ilmenite-type MgSnO3 in R-3
functional: rigid-ion Morse (force field)
V/N: 11 Å³ per atom

Mo
functional: PET-OMAD-S (machine-learned potential)
V/N: 15 Å³ per atom
experimental value: volume 15.59 Å³/atom (diffraction)

LiHfS$_{2}$ in P-3m1, no. 164
functional: r2SCAN+rVV10
V/N: 17 Å³ per atom

TiTaNb$_{2}$C$_{4}$ in I-4m2, no. 119
functional: PET-OMAD-S (machine-learned potential)
V/N: 11 Å³ per atom

L12 ScAl3 in Pm-3m, -1.5% biaxial strain in the (110) plane
functional: revPBE
V/N: 17 Å³ per atom

Re$_{7}$B$_{3}$ in P6$_{3}$mc, no. 186
functional: r²SCAN
V/N: 12 Å³ per atom

NaIrB in P63/mmc
functional: r²SCAN
V/N: 16 Å³ per atom

D03 TaW$_{3}$
functional: revPBE
V/N: 17 Å³ per atom

LiInSeS in Pmm2
functional: HSE
V/N: 24 Å³ per atom

β-Mg$_{2}$Si, under uniaxial strain of -1.5% in the [110] direction
functional: CHGNet 0.3.0 (machine-learned potential)
V/N: 21 Å³ per atom
experimental value: unstrained Mg2Si (Fm-3m): volume 21.22 Å³/atom (diffraction)

NaCaFeH$_{6}$ in F-43m, no. 216
functional: r²SCAN
V/N: 10 Å³ per atom

CaSm$_{4}$Ni$_{2}$B$_{6}$ in R-3m, no. 166
functional: r²SCAN
V/N: 16 Å³ per atom